Formula & Space group & Case & Method & Remark & Result & expt. \\
\hline
Sr3CaZn2N4 & Amm2 & - & PBEsol & doubtful & orientationally averaged electronic relative permittivity εr,∞ 6.493; directionally averaged long-wavelength refractive index 2.548 & - \\
CuGaI4 & C2/m & sheet, 1 layer & PET-OMat-S+D3(BJ) (machine-learned potential) & - & cleavage energy Ecl 0.29 J m-2 & - \\
HfFePb & P-62m & - & SevenNet-0 (machine-learned potential) & - & mean atomic volume 19.5 Å³ per atom & - \\
sanmartinite (zinc tungstate) & - & - & HSE06 & without LO-TO splitting & ω_max(Γ) 927 cm-1 & highest zone-centre phonon = 906.9 cm⁻¹ (Raman scattering) \\
Ga4SbP3 & P-43m & - & PBEsol & - & bulk modulus B0 73 GPa & - \\
rock-salt scandium nitride & - & - & PBE & - & mean atomic volume 11.5 Å³ per atom & volume = 11.39 Å³/atom (diffraction) \\
LiCo3Rh4 & P4/mmm & transition: Curie & r2SCAN linear response, Monte Carlo & - & linear-response Curie temperature TC 1120 K & - \\
MgIr2Ga & Fm-3m & - & a learned potential, quasi-harmonic to first order, on a structure that the potential relaxed and DFT didn't & - & αL (directional avg., 300 K, ML potential) 8.7 ppm/°C; mean linear thermal expansion coefficient from 300 to 1000 K predicted by a machine-learning potential 9.2 ppm/°C; mean Grüneisen constant at 300 K using a machine-learned force field 1.95; (∂P/∂T)_V at 300 K from a machine-learned interatomic potential 5.29 MPa/K; lattice thermal expansion coefficient (1/a)(da/dT) at 300 K with an ML potential 8.7 ppm/°C; linear thermal expansion coefficient along the b axis at 300 K from a machine-learned potential 8.7 ppm/°C & - \\
CsAu & Pm-3m & +2.4% biaxial strain in the (110) plane & HSE06@PBE & - & calculated VBM–CBM gap 1.02 eV & unstrained CsAu (CsCl type, Pm-3m): optical gap = 2.6 eV (298 K) \\
Rb2NaLuF6 & Fm-3m & - & r²SCAN & - & magnetic moment 0.00 μB/atom & - \\
W2RhAl5 & P4/mmm & - & PBEsol & - & electron-phonon resistivity at 300 K 60.8 micro-ohm cm & - \\
barium thiocyanate & Pmn2_1 & - & r²SCAN & - & theoretical density 2.62 g/cm^3; energy relative to the most stable decomposition products 172 meV per atom; E_coh per atom 5.23 eV per atom & - \\